Computed values

DFT (r2SCAN) predicts that Hf3Ir2Ga3 (P-62m) has a plasma energy ħω_p of 3.65 eV, a √⟨v_F²⟩ of 5.14 ×10⁵ m/s, a ρλ of 20.7 ×10⁻¹⁶ Ω m², a ħω_p,min of 2.86 eV, a plasma frequency along the direction where it is highest of 4.86 eV and a ρ_0λ along the best axis of 13.2 ×10⁻¹⁶ Ω m².

DFT (r2SCAN) gives tricalcium tellurate (R-3) an in-plane electron effective mass m*_ab of 0.61 mₑ and an electron mass parallel to the c-axis of 0.50 mₑ.

DFT (r2SCAN) gives Li2Pd6B (P4/mmm) an E_f of -0.32 eV atom⁻¹.

r2SCAN+rVV10 gives C6H18B3Cl6N3Si3 (R3c) a B/G of 1.90, a longitudinal sound velocity v_L of 3.37 km s⁻¹, a speed of sound (transverse waves) of 1.87 km s⁻¹, a Debye sound velocity v_D of 2.09 km s⁻¹, a θ_Debye of 267 K and a κ_L,min of 0.73 W/(m K).

DFT-LDA gives PuRu (Pm-3m) (remark: doubtful) a mean atomic volume of 17.8 Å^3/atom. Experimentally, PuRu (Pm-3m) has a volume of 19.03 Å³/atom (diffraction).

DFT (r2SCAN) predicts that NaAuP (C2/m) has an electric field gradient V_zz at Na of 1.16 ×10²¹ V/m², an asymmetry parameter of the electric field gradient at Na of 0.65, a magnitude of C_Q(Na) of 2.92 MHz, a highest Na NQR frequency of 1.56 MHz, an electric field gradient V_zz at P of 6.88 ×10²¹ V/m² and an asymmetry parameter of the electric field gradient at P of 0.21.

HSE06+D3(BJ) predicts that Sn2TiS4Se2 (C2/m) (remark: doubtful: it includes the strain energy of another functional's geometry) has an E_f of -0.78 eV atom⁻¹.

DFT (r2SCAN) gives LaMgTl (P-62m) a n(Tl 6p) per atom summed over filled states of 2.9 and a centroid of the occupied Tl 6p PDOS (E_F = 0) of -1.65 eV.

hybrid DFT (HSE06) predicts that Nb-site Ca (Ca_Nb) in lithium niobite (P6_3/mmc) (sublattice concentration 1/8) (remark: doubtful: it includes the strain energy of another functional's geometry) has a ΔE_sub of 2.49 eV.

r2SCAN+U gives Mn2Si(P2O7)2 (100) (C2/c) (top layer Mn, then O) a displacement of surface manganese atoms away from the middle of the slab of -0.89 Å.

hybrid DFT (HSE06) gives Cs2UI5Cl (I4mm) a calculated minimum direct energy gap of 2.72 eV.

DFT (r2SCAN) gives Eu2Si5N8 (Pmn21) an energy above the convex hull of 0.0 meV atom⁻¹, an E_coh per atom of 5.78 eV atom⁻¹ and a calculated density of 5.11 g/cm^3.

r2SCAN+rVV10 shifted to the HSE06 gap gives CsCl5 (C2/m) a threshold energy for direct absorption of 1 per micrometer of 3.75 eV, a calculated offset of the absorption onset above the band gap of 0.24 eV, a threshold energy for direct absorption of 10 per micrometer of 3.85 eV, an optical absorption coefficient for vertical transitions at a wavelength of 589 nm of 0.00 per μm and a maximum theoretical PV efficiency for a 0.5-micrometer-thick absorber (direct absorption only) of 0.4 %.

DFT (r2SCAN) predicts that NiAs-type aluminum monophosphide (at a pressure of 2 GPa) has a mean atomic volume of 15.7 Å^3/atom.

DFT (r2SCAN) gives Sr3LaZnRuO8 (Amm2) an E_f of -2.58 eV atom⁻¹.

DFT (PBEsol) predicts that Ti3Rh6FeCo2 (C2/m) (remark: not the ground state) has an E_f of -0.50 eV atom⁻¹.

vdW-DF2 predicts that tungsten(VI) oxytetrafluoride (I4) has a lowest optical-branch frequency at the BZ center (negative for an imaginary mode) of 100.1 1/cm.

hybrid DFT (HSE06) predicts that BaCoCr2O8 (C2/m) has a calculated minimum direct energy gap of 2.90 eV.

r2SCAN+SOC predicts that Ag3AsSe3 (C2/c) has a VB spin splitting of 0.00 meV, a VB spin-splitting coefficient α of 0.00 eV Å, a spin splitting Δ_CB of 0.00 meV and a spin-splitting parameter α of the conduction band of 0.00 eV Å.

r2SCAN+U predicts that γ-manganese(III) oxide hydroxide has a largest magnetic moment from the spin density integrated over an atomic sphere of 3.33 μ_B and an energy difference E_non-AM − E_AM between the most stable non-altermagnetic and altermagnetic orders of -43 meV per magnetic atom.

r2SCAN+SOC gives LaAgTeS (R-3m) an intrinsic conductivity normalised by the relaxation time τ at 900 K of 0.00017 ×10¹⁸ per Ω m s.

r2SCAN+rVV10 gives GaSnSb (11-21) (P6_3/mmc) an electron work function of 4.64 eV.

DFT (r2SCAN) predicts that Sc12Ni6P (Im-3) has a wavelength of the reflectance dip of 700 nm and a dip reflectivity R_dip of 48 %.

r2SCAN with HSE06 band edges gives an In antisite on the Zn site (In_Zn) in stannite-type CuZn2InSe4 (at the allowed chemical potentials that minimize its formation energy) a defect formation energy at the valence band maximum (q = +1) of -0.69 eV and a defect formation energy at the valence band maximum (q = 0) of 0.73 eV.

DFT (PBEsol) predicts that ScTiZr6Cu4 (I4mm) (+1.2% biaxial strain parallel to (001)) has a lowest optical-branch frequency at the BZ center (negative for an imaginary mode) of 72.18 1/cm.

HSE06+SOC gives positive charge carriers (holes) in barium divanadate (P-1) (remark: The holes are so heavy that they may hop rather than move in bands, which the calculation assumes) a 600 K Seebeck coefficient when doped to 1e+18 carriers per cubic centimeter of 777 μV K⁻¹, a 600 K Seebeck coefficient when doped to 1e+19 carriers per cubic centimeter of 579 μV K⁻¹, a 600 K Seebeck coefficient when doped to 1e+20 carriers per cubic centimeter of 380 μV K⁻¹ and a 600 K Seebeck coefficient when doped to 1e+21 carriers per cubic centimeter of 182 μV K⁻¹.

r2SCAN+U predicts that V2O3F (Amm2) has a mean atomic volume of 10.6 Å^3/atom.

r2SCAN+rVV10 predicts that Y3SbAs2 (P-3m1) (remark: metallic, and in good metals electrons carry most of the heat) has a B/G of 1.52, a longitudinal sound velocity v_L of 5.03 km s⁻¹, a speed of sound (transverse waves) of 2.98 km s⁻¹, a Debye sound velocity v_D of 3.30 km s⁻¹, a θ_Debye of 331 K and a κ_L,min of 0.70 W/(m K).

DFT (r2SCAN) predicts that Nb14MoPt (P4/mmm) has a calculated band-gap energy (incl. SOC) of 0.00 eV.

r2SCAN+U gives Ba2LaFe3O8 (P4/mmm) a hole effective mass in the ab plane of 0.48 mₑ.

DFT (PBEsol) gives CsZn4BiAs2 (P4/mmm) (+2% uniaxial strain along [001]) a near-Fermi-level density of states (DOS, window half-width ≈ 0.2 eV) of 0.182 states/eV per atom, an E_strained − E_unstrained of 1.295 meV atom⁻¹ and an axial stress under uniaxial loading (tensile positive) of 0.728 GPa.

DFT (r2SCAN) predicts that Ca4Sn2SeS7 (Pm) has a mean atomic volume of 23.3 Å^3/atom.